Computed values

According to HSE06, the (001) surface of Rb2Mn(SO4)2·6H2O [P21/c] (ending in H (out of OH2) over half a plane of H, OH (out of OH2) and 2 O, from the bulk band edges) has a surface ionization energy of 6.2 eV. According to PBEsol, a (0 0 1)-oriented surface of CdS [No. 136] (10.4 Å thick film) has a surface ionization energy of 5.9 eV. Experimentally, CdS (P63mc) has a surface ionisation energy of 7.21 eV. According to r²SCAN, a (0 1 0)-oriented surface of InAl2P2As [No. 8] (8.0 Å thick film) has a surface ionization energy of 5.8 eV. At the HSE06 level, a (10-12)-oriented surface of GdCuO2 [No. 194] (top layer half a layer of O, then half a layer of O and CuO, from the bulk band edges) shows a surface ionization energy of 5.7 eV. According to r2SCAN+rVV10, a (0001)-oriented surface of CdI2-type SnSe2 has a surface ionization energy of 6.3 eV. According to r²SCAN, a (11-20)-oriented surface of In5N2PAs2 [No. 160] (3.9 Å thick film) has a surface ionization energy of 5.4 eV. According to r²SCAN, a (1 0 0)-oriented surface of BeCd3S4 [No. 121] (14.0 Å thick film) has a surface ionization energy of 6.4 eV. At the HSE06 level, the (10-11) surface of LaF3 [P63/mmc] (ending in F over 2 F, from the bulk band edges) shows a surface ionization energy of 9.7 eV. In experiments on LaF3 (P-3c1), the surface ionisation energy is 11.7 eV (film, ultraviolet photoemission threshold). According to HSE06, a (0 0 1)-oriented surface of Hf7ZrO16 [No. 1] (top layer 2 O, then 2 O and HfZr, from the bulk band edges) has a surface ionization energy of 8.8 eV. According to HSE06, a (0 1 0)-oriented surface of SeO2 [No. 19] (top layer Se, then O, from the bulk band edges) has a surface ionization energy of 7.6 eV. According to r²SCAN, a (1 0 0)-oriented surface of RbMgAgTe2 [No. 119] (11.2 Å thick film) has a surface ionization energy of 4.0 eV. According to HSE06, a (1 1 -1)-oriented surface of CuInTeS [No. 9] (top layer Te, then In, from the bulk band edges) has a surface ionization energy of 5.4 eV. According to r2SCAN+rVV10, a (0 0 1)-oriented surface of C4H6HgN8 [No. 88] (top layer half a layer of Hg, then N, 2 N (out of N2H), CN, H (out of N2H), H, H, C, half a layer of Hg and N, from the bulk band edges) has a surface ionization energy of 7.5 eV. At the r2SCAN+U level, a (1 0 0)-oriented surface of MnCrF4 [No. 14] (top layer F, then Cr, from the bulk band edges) shows a surface ionization energy of 4.3 eV. At the HSE06 level, a (0 0 1)-oriented surface of NaScGe2O6 [No. 15] (10.7 Å thick film) shows a surface ionization energy of 6.9 eV. At the LDA level, the (11-20) surface of In2O3 [R-3] (5.5 Å film) shows a surface ionization energy of 6.8 eV. In experiments on In2O3 (Ia-3), the surface ionisation energy is 8.15 eV. At the HSE06 level, a (2 1 0)-oriented surface of MgCd7Te8 [No. 216] (top layer half a layer of Te, then MgCd3, from the bulk band edges) shows a surface ionization energy of 6.2 eV. According to r2SCAN+rVV10, a (1 0 0)-oriented surface of Bi2MgSnO6 [No. 14] has a surface ionization energy of 5.2 eV. According to PBEsol, the (10-10) surface of Ge2Si [P-3m1] (3.4 Å film, hydrogen-capped) has a surface ionization energy of 5.1 eV. At the r²SCAN level, a (0001)-oriented surface of GaCrO3 [No. 148] shows a surface ionization energy of 5.3 eV. According to r²SCAN, the (112) surface of InAlP2 [P-4m2] has a surface ionization energy of 5.7 eV. At the PBEsol level, the (001) surface of YWN3 [Cmcm] (12.0 Å film) shows a surface ionization energy of 6.5 eV. According to r2SCAN+U, a (10-14)-oriented surface of dolomite-type MnSn(BO3)2 (top layer O, then O and MnSnB2O2, from the bulk band edges) has a surface ionization energy of 6.8 eV. At the r²SCAN level, the (010) surface of La2HfO5 [P21/c] shows a surface ionization energy of 5.8 eV. According to r²SCAN, a (0001)-oriented surface of Sc2S3 [No. 167] has a surface ionization energy of 7.5 eV. At the HSE06 level, a (2 0 1)-oriented surface of KEuPdO3 [No. 12] (top layer O, then Eu, from the bulk band edges) shows a surface ionization energy of 5.1 eV. According to HSE06, a (1 1 0)-oriented surface of enargite Cu3AsS4 (top layer CuS, then CuS and CuS, from the bulk band edges) has a surface ionization energy of 5.4 eV. According to HSE06, a (0 1 0)-oriented surface of Ba3SrRu2O9 [No. 15] (top layer half a layer of Ba2Sr2, then O, from the bulk band edges) has a surface ionization energy of 3.9 eV. According to HSE06, a (1 1 0)-oriented surface of AuPS4 [No. 2] (top layer S, then S and S, from the bulk band edges) has a surface ionization energy of 6.4 eV. At the HSE06 level, the (100) surface of Mn(H2PO4)2·2H2O [P21/c] (ending in 2 H (out of H2O) over half a plane of O, H, O (out of H2O) and HO2, from the bulk band edges) shows a surface ionization energy of 6.6 eV. According to r²SCAN, a (0 0 1)-oriented surface of BaTa2O6 [No. 51] (top layer half a layer of O, then O, from the bulk band edges) has a surface ionization energy of 7.0 eV. According to r²SCAN, the (010) surface of BaPd2S4 [P21/m] (ending in half a plane of PdS2 over BaPdS2, from the bulk band edges) has a surface ionization energy of 5.6 eV.